composition, source, unit cell volume
"AcClO (P4/nmm, 6 atoms per cell)", experimental, "127.9 Å³, or 21.31 Å³ per atom"
"Na (bcc, Im-3m, 2 atoms per cell)", experimental, "80.06 Å³, or 40.03 Å³ per atom"
"Pb5(PO4)3Cl (pyromorphite, P63/m, Z = 2)", experimental, "633.5 Å³, or 15.08 Å³ per atom"
"Mg3Al2Si3O12 (pyrope (garnet), Ia-3d, 160 atoms per cell, 296 K, X-ray diffraction)", experimental, "1503 Å³, or 9.39 Å³ per atom"
"Pt2ZnCd (P4/mmm, 4 atoms per cell, Guinier powder diffraction)", experimental, "60.89 Å³, or 15.22 Å³ per atom"
"Sr4Sn2Se9 (Pbam, 60 atoms per cell, 293 K, diffraction)", experimental, "1659 Å³, or 27.64 Å³ per atom"
"Sr3Ir4Ga4 (I-43m, Z = 2, X-ray diffraction of powder and single crystal)", experimental, "469.8 Å³, or 21.36 Å³ per atom"
"RbNiF3 (3C perovskite, Pm-3m, Z = 1, X-ray diffraction)", experimental, "67.42 Å³, or 13.48 Å³ per atom"
"YCo3B2 (P6/mmm, 6 atoms per cell, polycrystal, powder XRD)", experimental, "66.55 Å³, or 11.09 Å³ per atom"
"PH9C5N2O4 (P21, 42 atoms per cell, 120 K, diffraction)", experimental, "403.8 Å³, or 9.61 Å³ per atom"
"CuAl2O4 (Fd-3m, 56 atoms per cell, X-ray diffraction)", experimental, "528.1 Å³, or 9.43 Å³ per atom"
"CaV3O7 (Pnma, Z = 4, 275 K, diffraction)", experimental, "572.9 Å³, or 13.02 Å³ per atom"
"C6H6DyNO8 (P-1, Z = 2, 298 K, diffraction)", experimental, "448.1 Å³, or 10.18 Å³ per atom"
"Cs2CdBr4 (Pnma, 28 atoms per cell, diffraction)", experimental, "1137 Å³, or 40.60 Å³ per atom"
"TmCu2Ge2 (CeAl2Ga2 type, I4/mmm, 10 atoms per cell)", experimental, "164.4 Å³, or 16.44 Å³ per atom"
"AlB5H16N2O14 (C2221, 152 atoms per cell, 293 K, diffraction)", experimental, "1387 Å³, or 9.12 Å³ per atom"
"LiZnPS4 (I-4, Z = 2, diffraction)", experimental, "293.5 Å³, or 20.96 Å³ per atom"
"NaCrS2 (caswellsilverite, R-3m, hexagonal axes, 12 atoms per cell)", experimental, "210.1 Å³, or 17.51 Å³ per atom"
"Gd3Sc2Al3O12 (cubic garnet, Ia-3d, Z = 8, 300 K, powder XRD)", experimental, "1923 Å³, or 12.02 Å³ per atom"
"TlBiS2 (R-3m, hexagonal axes, 12 atoms per cell, 295 K, diffraction)", experimental, "319 Å³, or 26.59 Å³ per atom"
"C5H5O3N3F (P21/c, 68 atoms per cell, 100 K, diffraction)", experimental, "629.9 Å³, or 9.26 Å³ per atom"
"BaHBr (PbFCl type, P4/nmm, 6 atoms per cell)", experimental, "153.6 Å³, or 25.60 Å³ per atom"
"IrCr3N (cubic antiperovskite, Pm-3m, Z = 1)", experimental, "56.76 Å³, or 11.35 Å³ per atom"
"KInP2S7 (C2, 22 atoms per cell, diffraction)", experimental, "544.2 Å³, or 24.74 Å³ per atom"
"GdGa3Cu (I4mm, Z = 2, 293 K, diffraction)", experimental, "178.7 Å³, or 17.87 Å³ per atom"
"Pt2F6 (LiSbF6 type, R-3, hexagonal axes, 24 atoms per cell)", experimental, "313 Å³, or 13.04 Å³ per atom"
"CsPrS2 (R-3m, hexagonal axes, 12 atoms per cell)", experimental, "373.1 Å³, or 31.09 Å³ per atom"
"Co2TeO3Br2 (Pccn, 64 atoms per cell, single crystal, single-crystal diffraction)", experimental, "1297 Å³, or 20.26 Å³ per atom"
"Bi4(SiO4)3 (eulytite, I-43d, 76 atoms per cell)", experimental, "1091 Å³, or 14.35 Å³ per atom"
"Ge3N4 (β, P63/m, Z = 2)", experimental, "172 Å³, or 12.29 Å³ per atom"
"NbCoSb (half-Heusler, F-43m, Z = 4, polycrystal, hot pressed at 900 C, trace Nb3Sb, X-ray diffraction)", experimental, "205.5 Å³, or 17.12 Å³ per atom"
"Cu3Mo2H12C4N2O10 (P-1, 33 atoms per cell, 150 K, diffraction)", experimental, "299.8 Å³, or 9.09 Å³ per atom"